Computed values

At the r2SCAN level, Li4Bi2O5 in Cmcm shows a holes' distance to the next band at their edge of 0.15 eV, an electrons' least distance to the next band, among the states near their edge of 0.00 eV, a holes' least distance to the next band, among the states near their edge of 0.06 eV, a distance from the electrons' edge to the other spin's of 0.00 eV and a distance from the holes' edge to the other spin's of 0.00 eV.
At the MACE-MPA-0 (machine-learned potential) level, ordered Ga0.5In0.5CuO2 in C2/m shows a lowest optical phonon at the zone centre (negative if imaginary) of 83.59 cm⁻¹.
At the r2SCAN+D4 level, Hg2SO4 in Pmma shows a density of 7.11 g/cm³ and an energy above competing phases of 5 meV/atom.
According to G0W0 with spin-orbit coupling, BiPO4 in I41/a has a calculated band gap of 4.85 eV. Experimentally, BiPO4 (P21/c) has an optical gap of 3.8 eV (from a Tauc plot for an indirect gap, at an unstated temperature, by diffuse reflectance, on a powder).
According to r2SCAN+rVV10, Zr6RuTe2 in P-62m has a density of 7.76 g/cm³, an energy above competing phases of 2 meV/atom, a cohesive energy of 5.97 eV/atom and a states at Fermi level of 0.66 per eV per atom.
At the r2SCAN level, CaLa3Ni4O12 in Im-3 shows a density of 6.70 g/cm³, an energy above competing phases of 33 meV/atom, a cohesive energy of 5.64 eV/atom and a states at Fermi level of 0.09 per eV per atom.
According to HSE06, Li on a lattice site (LiC) in a sheet of C (1.39% Li doping) (remark: doubtful: the k-mesh, or the interpolation on it, may be too coarse) has a calculated widest gap near the Fermi level of 0.666 eV, a calculated gap between filled and empty levels of 0.666 eV, a net spin moment of the cell of 1 μB and a largest spin moment on one atom of 0.275 μB.
According to PBEsol, WHfC2 in P-6m2 has a density of 14.12 g/cm³, a mean distance to the nearest neighbour of 2.227 Å, a lattice constant a of 3.022 Å, a lattice constant c of 5.743 Å and a mean distance from the Hf site to its 6 nearest neighbours of 2.330 Å.
At the r2SCAN+U level, CsTiF4 in P4/nmm shows a calculated band gap of 2.25 eV.
According to HSEsol, Sr2AsI in R-3m has a calculated least direct gap of 2.22 eV, a calculated band gap with spin-orbit coupling of 1.96 eV, a density of 4.48 g/cm³ and an energy above competing phases of -51 meV/atom.
According to LDA linear response, YFe2Co3 in P6/mmm (transition: Curie) has a Curie-Weiss temperature by linear response of 1486 K, a magnon bandwidth by linear response of 764 meV and a spin-wave stiffness by linear response of 434 meV Å².
At the r2SCAN level, zinc-blende GaP in F-43m shows a density of 4.13 g/cm³, an energy above competing phases of -459 meV/atom and a cohesive energy of 3.64 eV/atom. When it is measured, the density is 4.13 g/cm³ (theoretical density) and the cohesive energy is 174 kcal/mol (zincblende).
According to rSCAN, In3BP4 in P-43m has a formation energy of -0.17 eV per atom.
According to r2SCAN+rVV10, ReTc5Sn2As12 in Fmm2 has a static dielectric constant of 36.6.
At the r2SCAN+U level, FeIn2F4 in I4/mmm shows a volume of 17.2 Å³ per atom.
At the r2SCAN+rVV10 level, CsLi2Bi in Pmmn shows a formation energy of -0.62 eV per atom.